First-principles data

r²SCAN+SOC gives Sr2Ga2Bi (Cmmm) (+3% biaxial strain in the (001) plane) a density of states within about 0.2 eV of the Fermi level of 0.551 states/eV per atom, an energy relative to the unstrained cell of 10.27 meV/atom and a mean in-plane stress, positive in tension of 1.669 GPa.

In the lab, Co2LaP2 (tetragonal ThCr2Si2-type, I4/mmm) at ambient pressure shows an ordered moment of 0.44 μB (for Co, neutron powder diffraction). r²SCAN+SOC gives ThCr2Si2-type Co$_{2}$LaP$_{2}$ (P = 6 GPa) a density of states within about 0.2 eV of the Fermi level of 0.558 states/eV per atom, a largest spin moment on one atom of 0.666 μB and a largest orbital moment on one atom, in size of 0.014 μB.

TM gives AuRhBa$_{2}$ (#160) a density of states within about 0.2 eV of the Fermi level of 0.864 states/eV per atom.

LDA gives ordered WSe$_{0.5}$Te$_{1.5}$ (#6) ((001)-plane biaxial strain: +2.25%) a density of states within about 0.2 eV of the Fermi level of 0.247 states/eV per atom.

LDA predicts that AgY$_{2}$Mg (#123) has a density of states within about 0.2 eV of the Fermi level of 0.930 states/eV per atom and a mean Fermi velocity of 2.568 10⁵ m/s.

r²SCAN predicts that Pt$_{5}$MgAs (#123) has a density of states within about 0.2 eV of the Fermi level of 0.398 states/eV per atom.

r²SCAN+SOC predicts that Ir$_{3}$Ti(10-10) surface (#194) (9.5 Å thick film) (remark: doubtful) has a density of states within about 0.2 eV of the Fermi level of 0.873 states/eV per atom.

LDA (VWN) predicts that Pb$_{2}$Y (#141) has a density of states within about 0.2 eV of the Fermi level of 0.729 states/eV per atom.

HISS predicts that Ag$_{5}$Sr (#216) has a density of states within about 0.2 eV of the Fermi level of 0.388 states/eV per atom, a shear modulus (Hill average) of 14.02 GPa, a Young's modulus (Hill average) of 38.99 GPa, an elastic constant C11 of 75.10 GPa, an elastic constant C12 of 51.18 GPa and an elastic constant C44 of 15.60 GPa.

r²SCAN gives Cu$_{2}$MoTi$_{3}$(101) surface (#123) (11.8 Å thick film) a density of states within about 0.2 eV of the Fermi level of 1.178 states/eV per atom.

r²SCAN gives Ti$_{2}$HfN$_{2}$ (#71) (P = 2.5 GPa) a density of states within about 0.2 eV of the Fermi level of 0.388 states/eV per atom.

r²SCAN gives Ru$_{6}$NbTi (#123) a density of states within about 0.2 eV of the Fermi level of 1.142 states/eV per atom.

LDA gives Ta$_{2}$VN$_{3}$ (#155) (constrained to the VW$_{2}$N$_{3}$ lattice) a density of states within about 0.2 eV of the Fermi level of 0.068 states/eV per atom.

r²SCAN gives NbZr$_{4}$ScSi$_{4}$ (#83) a density of states within about 0.2 eV of the Fermi level of 0.727 states/eV per atom.

optPBE-vdW gives MoVTi$_{2}$N$_{2}$ (#44) (-1% [001] uniaxial strain) a density of states within about 0.2 eV of the Fermi level of 0.774 states/eV per atom, an energy relative to the unstrained cell of 0.675 meV/atom and a uniaxial stress, positive in tension of -1.813 GPa.

PBEsol predicts that Pd5SnAs2 (Immm) (on the lattice of Ni5SnAs2) has a density of states within about 0.2 eV of the Fermi level of 0.382 states/eV per atom.

MS1 gives Al$_{2}$Pt$_{3}$Mg$_{3}$ (#71) (constrained to the Mg$_{3}$Pt$_{3}$Zn$_{2}$ lattice) a density of states within about 0.2 eV of the Fermi level of 0.348 states/eV per atom.

HSE06 predicts that ordered Ge$_{0.375}$Sn$_{0.625}$ (#215) has a density of states within about 0.2 eV of the Fermi level of 0.013 states/eV per atom.

AM05 predicts that Pt2CoAl3 (P4/mmm) has a density of states within about 0.2 eV of the Fermi level of 0.542 states/eV per atom.

PBEsol predicts that Al$_{5}$Cu (#47) (constrained to the AgAl$_{5}$ lattice) has a density of states within about 0.2 eV of the Fermi level of 0.361 states/eV per atom, a Drude plasma energy (mean over directions) of 9.803 eV and a resistivity times mean free path, ρλ (mean over directions) of 6.524 10⁻¹⁶ Ω m².

TM gives Ni$_{8}$Ru (#139) a density of states within about 0.2 eV of the Fermi level of 1.181 states/eV per atom, a spin polarisation near the Fermi level of -44.62 % and a largest spin moment on one atom of 1.194 μB.

r²SCAN+SOC predicts that cubic VCaO$_{3}$ (#221) has a density of states within about 0.2 eV of the Fermi level of 0.297 states/eV per atom, a largest spin moment on one atom of 0.978 μB and a largest orbital moment on one atom, in size of 0.022 μB.

r²SCAN gives Hf$_{2}$CO (#141) a density of states within about 0.2 eV of the Fermi level of 0.285 states/eV per atom.

HSE06 predicts that MoW$_{2}$Ta (#6) has a density of states within about 0.2 eV of the Fermi level of 0.304 states/eV per atom and a mean Fermi velocity of 7.900 10⁵ m/s.